[DFT-r2SCAN] Y2In3Al3 (space group Pmmm): colour CIELAB (L*) = 87, colour CIELAB (a*) = -3, colour CIELAB (b*) = 1, colour CIELAB (C*) = 3
[rVV10] CuBrCl (space group P21/m): formation energy = -0.62 eV/atom
[DFT-r2SCAN] CuNiZrMg (space group F-43m): mean Bader charge (Mg) = 1.56 e, mean Bader charge (Zr) = 1.39 e, mean Bader charge (Ni) = -1.60 e, mean Bader charge (Cu) = -1.35 e
[DFT-r2SCAN] Th3Tl5 (space group Cmcm), (110) surface, ending in Tl over Tl and 2 Th: tensile surface stress averaged over directions = 0.5 N/m
[r2SCAN+rVV10] film of cubic Na2S(111) on hexagonal MoTe2(0001): work of separation = 0.253 J/m², shortest distance across = 3.18 Å, interface dipole = -0.690 eV
[DFT-HSE06] Al2Cu3CoTi2 (space group Pm), Hg_{Al} (5-fold site), 1 of 8 replaced (remark: doubtful: the cell isn't fully relaxed): density of states within about 0.4 eV of the Fermi level = 0.413 states/eV per atom
[DFT-r2SCAN] BaO6 (space group C2/c): mean linear thermal expansion at 300 K = 49.0 ppm/K, mean Gruneisen parameter at 300 K = 1.50, thermal pressure at 300 K = 3.1 MPa/K, zero point swelling = 1.52 % of volume, volume at 300 K = 17.06 Å³/atom, density at 300 K = 3.24 g/cm³
[WC] BiNa2KBr6 (space group R3): electron effective mass = 1.33 m_e
[PBEsol+DMFT] MnHgCdMgO4 (space group Cm) (remark: not the ground state): largest lasting moment of a d shell in the paramagnet = 4.765 μB, largest instantaneous moment of a d shell = 4.789 μB
[DFT-r2SCAN] Pd4Ag2Au5 (space group P-1) (remark: metallic, and in good metals electrons carry most of the heat): bulk over shear modulus = 3.79, longitudinal sound speed = 3.74 km/s, transverse sound speed = 1.65 km/s, mean sound speed = 1.87 km/s, Debye temperature = 219 K, minimum lattice thermal conductivity = 0.61 W/(m K)
[r2SCAN + spin-orbit coupling] InBiF6 (space group R-3), free carriers (electrons): highest power factor over relaxation time (300 K) = 16 ×10¹⁰ W/(m K² s), highest power factor over relaxation time (600 K) = 33 ×10¹⁰ W/(m K² s), highest power factor over relaxation time (900 K) = 38 ×10¹⁰ W/(m K² s)
[r2SCAN+rVV10] Sn2SbSe (space group P4mm): field gradient Vzz (Sb) = -7.76 ×10²¹ V/m², field gradient's asymmetry (Sb) = 0.00, quadrupole coupling size (Sb) = 102 MHz, highest NQR line (Sb) = 30.6 MHz, field gradient Vzz (Se) = 1.20 ×10²¹ V/m², field gradient's asymmetry (Se) = 0.00
[r2SCAN+U] MgCuAgF6 (space group C2/c): energy above hull = 38 meV/atom, density = 4.58 g/cm³
[DFT-r2SCAN] LiBO2 (space group Pna21): calculated band gap = 8.82 eV [measured: LiBO2 (P21/c): optical gap = 7.56 eV (vacuum-UV transmission cutoff)]
[r2SCAN+rVV10] CuHgI2 (space group P2/m): energy above hull = 58 meV/atom, cohesive energy = 2.14 eV/atom, density = 6.62 g/cm³, formation energy with spin-orbit coupling = -0.179 eV/atom
[DFT-r2SCAN] Cr3Fe2Si2 (space group R3m) (remark: metallic, and in good metals electrons carry most of the heat): bulk over shear modulus = 1.28, longitudinal sound speed = 6.91 km/s, transverse sound speed = 4.27 km/s, mean sound speed = 4.71 km/s, Debye temperature = 626 K, minimum lattice thermal conductivity = 1.7 W/(m K)
[r2SCAN+rVV10] Pu2YTl3Se6 (space group C2/m): electrons per atom (filled shells, Tl 6s) = 1.9, band centre from the valence band top (filled shells, Tl 6s) = -4.68 eV, electrons per atom (filled shells, Tl 6p) = 0.9, electrons per atom (filled shells, Y 4d) = 1.7, electrons per atom (filled shells, Pu 6d) = 2.0, electrons per atom (filled shells, Pu 5f) = 5.3
[DFT-r2SCAN] Pd9TaSc2 (space group P4/mmm): resistivity times mean free path along worst axis = 32.6 ×10⁻¹⁶ Ω m²
[DFT (LDA)] AlMoTi2 (space group P42/mmc): volume = 15.1 Å³/atom
[DFT-r2SCAN] PdRh4Fe5 (space group P4/mmm): log moment slope with log volume = 0.22, hydrostatic bulk modulus = 206 GPa
[r2SCAN+rVV10] Tl3TaSe2S2 (space group Fmm2): formation energy = -0.74 eV/atom
[r2SCAN with HSE06 band edges] ZnCN2 (space group I-42d), Zn_{i}, in equilibrium with the competing phases the host would decompose into (remark: further charges may be stable): formation energy with Fermi level in mid gap = 2.19 eV
[r2SCAN + spin-orbit coupling] LiI·2H2O (space group P-1): valence spin splitting = 0.00 meV, valence spin splitting coefficient α = 0.00 eV Å, conduction spin splitting = 0.00 meV, conduction spin splitting coefficient α = 0.00 eV Å
[DFT-r2SCAN] GaZrSc (space group I4mm): states at the Fermi level per eV per atom of its element (Sc 3d) = 0.71, states at the Fermi level per eV per atom of its element (Zr 4d) = 0.76, states at the Fermi level per eV per atom of its element (Ga 4s) = 0.015, states at the Fermi level per eV per atom of its element (Ga 4p) = 0.32